Calculations on Mn2Pd9Au (P4/mmm) with r²SCAN yield a modulus of rigidity of 54.2 GPa, a Young's modulus of 147 GPa, a Poisson's ratio of 0.35, a theoretical density of 11.6 g/cm^3, a bulk modulus of 166 GPa and a universal anisotropy index (5G_V/GR + KV/KR − 6) of 1.1. Calculations on Heusler Cu2TiIn (Fm-3m) with r²SCAN yield a modulus of rigidity of 53.0 GPa, a Young's modulus of 141 GPa, a Poisson's ratio of 0.33, a theoretical density of 8.08 g/cm^3, a bulk modulus of 135 GPa and a universal anisotropy index (5G_V/GR + KV/KR − 6) of 2.5. With r²SCAN, we obtain for WMnP2 (P63/mmc) a modulus of rigidity of 120 GPa, a Young's modulus of 284 GPa, a Poisson's ratio of 0.18, a theoretical density of 8.94 g/cm^3, a bulk modulus of 146 GPa and a universal anisotropy index (5G_V/GR + KV/KR − 6) of 0.57. Calculations on Ni4AlGe (Pmc21) with r²SCAN yield a modulus of rigidity of 73.5 GPa, a Young's modulus of 196 GPa, a Poisson's ratio of 0.33, a theoretical density of 8.17 g/cm^3, a bulk modulus of 192 GPa and a universal anisotropy index (5G_V/GR + KV/KR − 6) of 0.67. With r²SCAN, we obtain for BaAg(SO4)2 (C2/m) a modulus of rigidity of 16.3 GPa, a Young's modulus of 43.5 GPa, a Poisson's ratio of 0.34, a theoretical density of 4.01 g/cm^3, a bulk modulus of 34.5 GPa and a universal anisotropy index (5G_V/GR + KV/KR − 6) of 4.2. With r2SCAN+rVV10, we obtain for C5H15Cl2NPW (P-1) a modulus of rigidity of 5.3 GPa, a Young's modulus of 13.9 GPa, a Poisson's ratio of 0.30, a theoretical density of 2.35 g/cm^3, a bulk modulus of 11.6 GPa and a universal anisotropy index (5G_V/GR + KV/KR − 6) of 2.5. Calculations on Sr3Ga8Al3 (Immm) with r²SCAN yield a modulus of rigidity of 26.0 GPa, a Young's modulus of 67.5 GPa, a Poisson's ratio of 0.30, a theoretical density of 5.13 g/cm^3, a bulk modulus of 55.3 GPa and a universal anisotropy index (5G_V/GR + KV/KR − 6) of 0.88. Calculations on Ti3InAl2 (P4/mmm) with r²SCAN yield a modulus of rigidity of 73.0 GPa, a Young's modulus of 181 GPa, a Poisson's ratio of 0.24, a theoretical density of 5.08 g/cm^3, a bulk modulus of 116 GPa and a universal anisotropy index (5G_V/GR + KV/KR − 6) of 0.51. With r²SCAN, we obtain for Zr3TiCu2 (P4mm) a modulus of rigidity of 49.0 GPa, a Young's modulus of 129 GPa, a Poisson's ratio of 0.32, a theoretical density of 6.80 g/cm^3, a bulk modulus of 117 GPa and a universal anisotropy index (5G_V/GR + KV/KR − 6) of 0.44. Calculations on Sc4Ir2ZnGa (R-3m) with r²SCAN yield a modulus of rigidity of 52.7 GPa, a Young's modulus of 139 GPa, a Poisson's ratio of 0.32, a theoretical density of 8.33 g/cm^3, a bulk modulus of 129 GPa and a universal anisotropy index (5G_V/GR + KV/KR − 6) of 0.38. With r²SCAN, we obtain for Mg3PdPt2 (P4/mmm) a modulus of rigidity of 60.5 GPa, a Young's modulus of 156 GPa, a Poisson's ratio of 0.29, a theoretical density of 10.2 g/cm^3, a bulk modulus of 125 GPa and a universal anisotropy index (5G_V/GR + KV/KR − 6) of 0.84. With r²SCAN, we obtain for NaSr4Sb3O12 (P21/c) a modulus of rigidity of 66.9 GPa, a Young's modulus of 170 GPa, a Poisson's ratio of 0.27, a theoretical density of 5.78 g/cm^3, a bulk modulus of 124 GPa and a universal anisotropy index (5G_V/GR + KV/KR − 6) of 0.05. In experiments on NaSr4Sb3O12 (cubic), the density is 5.52 g/cm³. Calculations on MgSiAsP (Cc) with r2SCAN+rVV10 yield a modulus of rigidity of 34 GPa and a Young's modulus of 89 GPa. Calculations on Ca3AsBr3 (Pm-3m) with r2SCAN+rVV10 yield a modulus of rigidity of 26.5 GPa, a Young's modulus of 65.1 GPa, a Poisson's ratio of 0.23, a theoretical density of 3.54 g/cm^3, a bulk modulus of 39.8 GPa and a universal anisotropy index (5G_V/GR + KV/KR − 6) of 0.75. Calculations on orthorhombic Zr7Ni10 (Cmce) with r²SCAN yield a modulus of rigidity of 42.5 GPa, a Young's modulus of 117 GPa, a Poisson's ratio of 0.38, a theoretical density of 7.93 g/cm^3, a bulk modulus of 158 GPa and a universal anisotropy index (5G_V/GR + KV/KR − 6) of 0.14. Calculations on AgCu2AsS4 (I-42m) with r²SCAN yield a modulus of rigidity of 24.9 GPa, a Young's modulus of 67.1 GPa, a Poisson's ratio of 0.35, a theoretical density of 4.68 g/cm^3, a bulk modulus of 73.9 GPa and a universal anisotropy index (5G_V/GR + KV/KR − 6) of 0.89. Calculations on LaHf2NbN4 (P21/m) with r²SCAN yield a modulus of rigidity of 136 GPa and a Young's modulus of 339 GPa. Calculations on C7H8CuIN2O (P-1) with r2SCAN+rVV10 yield a modulus of rigidity of 5.9 GPa, a Young's modulus of 15.4 GPa, a Poisson's ratio of 0.30, a theoretical density of 2.53 g/cm^3, a bulk modulus of 12.2 GPa and a universal anisotropy index (5G_V/GR + KV/KR − 6) of 1.5. With r2SCAN+U, we obtain for NbVO4 (I41md) a modulus of rigidity of 98.3 GPa, a Young's modulus of 257 GPa, a Poisson's ratio of 0.31, a theoretical density of 5.19 g/cm^3, a bulk modulus of 221 GPa and a universal anisotropy index (5G_V/GR + KV/KR − 6) of 1.4. With r²SCAN, we obtain for Mg4TiTa3N8 (R-3m) a modulus of rigidity of 167 GPa, a Young's modulus of 402 GPa, a Poisson's ratio of 0.21, a theoretical density of 8.11 g/cm^3, a bulk modulus of 229 GPa and a universal anisotropy index (5G_V/GR + KV/KR − 6) of 0.17. Calculations on Ba2Fe2GeO7 (P21) with r2SCAN+U yield a modulus of rigidity of 34 GPa and a Young's modulus of 90 GPa. With r²SCAN, we obtain for VAu (C2/m) a modulus of rigidity of 41.0 GPa, a Young's modulus of 112 GPa, a Poisson's ratio of 0.36, a theoretical density of 13 g/cm^3, a bulk modulus of 133 GPa and a universal anisotropy index (5G_V/GR + KV/KR − 6) of 0.82. Calculations on YCo3Ge2 (P6/mmm) with r²SCAN yield a modulus of rigidity of 107 GPa, a Young's modulus of 264 GPa, a Poisson's ratio of 0.23, a theoretical density of 7.96 g/cm^3, a bulk modulus of 164 GPa and a universal anisotropy index (5G_V/GR + KV/KR − 6) of 0.05. With r²SCAN, we obtain for MnCoB (Pnma) a modulus of rigidity of 129 GPa, a Young's modulus of 320 GPa, a Poisson's ratio of 0.24, a theoretical density of 7.24 g/cm^3, a bulk modulus of 201 GPa and a universal anisotropy index (5G_V/GR + KV/KR − 6) of 0.86. With r2SCAN+U, we obtain for CoInTeO6 (P312) a modulus of rigidity of 92.8 GPa, a Young's modulus of 239 GPa, a Poisson's ratio of 0.29, a theoretical density of 6.64 g/cm^3, a bulk modulus of 180 GPa and a universal anisotropy index (5G_V/GR + KV/KR − 6) of 0.19. With r²SCAN, we obtain for HfZr7 (Immm) a modulus of rigidity of 46.7 GPa, a Young's modulus of 121 GPa, a Poisson's ratio of 0.29, a theoretical density of 7.34 g/cm^3, a bulk modulus of 95.9 GPa and a universal anisotropy index (5G_V/GR + KV/KR − 6) of 0.29. Calculations on ScZr2Ga6 (P6/mmm) with r²SCAN yield a modulus of rigidity of 65.6 GPa, a Young's modulus of 163 GPa, a Poisson's ratio of 0.24, a theoretical density of 6.68 g/cm^3, a bulk modulus of 101 GPa and a universal anisotropy index (5G_V/GR + KV/KR − 6) of 0.44. Calculations on Sr4CaS5 (I4/mmm) with r2SCAN+rVV10 yield a modulus of rigidity of 37.2 GPa, a Young's modulus of 91.3 GPa, a Poisson's ratio of 0.23, a theoretical density of 3.46 g/cm^3, a bulk modulus of 55.7 GPa and a universal anisotropy index (5G_V/GR + KV/KR − 6) of 0.53. With r²SCAN, we obtain for Ca5Ga2As6 (Pbam) a modulus of rigidity of 37 GPa and a Young's modulus of 91 GPa. Calculations on Sc3Ti2TaN6 (C2/m) with r²SCAN yield a modulus of rigidity of 188 GPa, a Young's modulus of 455 GPa, a Poisson's ratio of 0.21, a theoretical density of 6.54 g/cm^3, a bulk modulus of 262 GPa and a universal anisotropy index (5G_V/GR + KV/KR − 6) of 0.05. Calculations on Mg2TiO4 (P4122) with r²SCAN yield a modulus of rigidity of 78.8 GPa, a Young's modulus of 203 GPa, a Poisson's ratio of 0.29, a theoretical density of 3.55 g/cm^3, a bulk modulus of 160 GPa and a universal anisotropy index (5G_V/GR + KV/KR − 6) of 0.74. Experiment gives it a density of 3.52 g/cm³ (tetragonal). Experiment gives Mg2TiO4 (cubic inverse spinel, Fd-3m) a bulk modulus of 152 GPa (ultrasonic measurements). With r²SCAN, we obtain for Heusler Fe2VSi a modulus of rigidity of 131 GPa, a Young's modulus of 326 GPa, a Poisson's ratio of 0.24, a theoretical density of 7.10 g/cm^3, a bulk modulus of 209 GPa and a universal anisotropy index (5G_V/GR + KV/KR − 6) of 0.15.